First-principles data

CuGaO2:Mg (N_Mg = 10^18.5 cm⁻³, T_growth = 1100 °C, anion share = 0.8, Cu share = 0.5) by VASP (PBEsol) => log10 of the holes per cm³ 20.44
LuRu2 [Fd-3m, no. 227] by r²SCAN => formation energy -0.34 eV per atom
Nowotny–Juza lithium zinc phosphide by LDA => volume 14.6 Å³ per atom; vs expt.: volume 16.08 Å³/atom (diffraction)
thorium monosilicide (ThSi) [Fm-3m, no. 225] by PBEsol => rise of pressure for each kelvin at fixed volume and 300 K by PBEsol 1.70 MPa/K
ordered AlSb0.5P0.5 [P-4m2, no. 115] by PET-OMAD-S (machine-learned potential) => volume 24.4 Å³ per atom
diamond (carbon), (001) in-plane biaxial strain of +2%, no out-of-plane cell relaxation by PBEsol => computed smallest direct gap 5.108 eV; vs expt.: unstrained C (diamond, Fd-3m): smallest direct gap 7.3 eV (Γ25'v to Γ15c)
GdAuGe [P63mc] by r²SCAN => energy given off on taking up N2 2.03 eV per molecule, mass that the first step takes up as N2 2.2 %
LuOs2 [P63/mmc] by LDA => volume 16.7 Å³ per atom
white tin (tin) by LDA => lowest optical phonon at the zone centre (negative if imaginary) 45.12 cm⁻¹
rutile SnO2 [P42/mnm] by optB86b-vdW => electron effective mass 0.17 electron masses; vs expt.: electron mass 0.3 m_e (density-of-states)
EuNiP [P63/mmc, no. 194] by r²SCAN => shear modulus 51 GPa, Young's modulus 130 GPa
FeSiO4 [I-4, no. 82] by r²SCAN+U => formation energy -1.96 eV per atom